Crystal & Symmetry & Case & experimental value & Method & Result \\
\hline
ScCrO2Br2 & Pmm2 & - & - & r²SCAN+U+rVV10 & calculated smallest valence-to-conduction band separation at the same k-point 2.01 eV \\
GaITe & Pmn2_1 & - & - & hybrid DFT (HSE06) & calculated smallest valence-to-conduction band separation at the same k-point 2.52 eV; calculated E_g^SOC 1.97 eV; calculated direct band gap with SOC 2.17 eV \\
CaCl3Li & Cmc2_1 & - & - & HSE06+D3 & calculated smallest valence-to-conduction band separation at the same k-point 6.88 eV; volumetric mass density 2.13 g/cm³; decomposition energy (negative if stable) 53 meV per atom \\
Fe2Si3 & Pbcn & - & - & hybrid DFT (HSE06) & calculated smallest valence-to-conduction band separation at the same k-point 1.29 eV; calculated E_g^SOC 1.29 eV \\
La2MgO2Se2 & P-4m2 & - & - & hybrid DFT (HSE06) & calculated smallest valence-to-conduction band separation at the same k-point 3.65 eV; calculated E_g^SOC 3.56 eV \\
AgF6LiPb2 & R-3 & - & - & hybrid DFT (HSE06) & calculated smallest valence-to-conduction band separation at the same k-point 5.03 eV; calculated E_g^SOC 4.69 eV; calculated direct band gap with SOC 4.75 eV \\
AgC2K & P4/mmm & - & - & hybrid DFT (HSE06) & calculated smallest valence-to-conduction band separation at the same k-point 3.58 eV; calculated E_g^SOC 3.31 eV \\
SeI2Cl & P1 & - & - & r²SCAN+rVV10 & calculated smallest valence-to-conduction band separation at the same k-point 1.71 eV; calculated E_g^SOC 1.21 eV \\
eskolaite (chromic oxide) & - & on the r2SCAN+U structure & Cr2O3 (corundum, R-3c): smallest direct gap = 3.2 eV (film, 300 K, UV-Vis-IR absorption) & G0W0@r²SCAN & calculated smallest valence-to-conduction band separation at the same k-point 3.50 eV \\
O9Sb3Y & Cmcm & - & - & hybrid DFT (HSE06) & calculated smallest valence-to-conduction band separation at the same k-point 3.54 eV; calculated E_g^SOC 3.54 eV; calculated direct band gap with SOC 3.54 eV \\
Cs4Se4Sn & P-43m & - & - & hybrid DFT (HSE06) & calculated smallest valence-to-conduction band separation at the same k-point 2.72 eV; calculated E_g^SOC 2.64 eV \\
CsMnO18P6 & P-1 & - & - & hybrid DFT (HSE06) & calculated smallest valence-to-conduction band separation at the same k-point 2.18 eV \\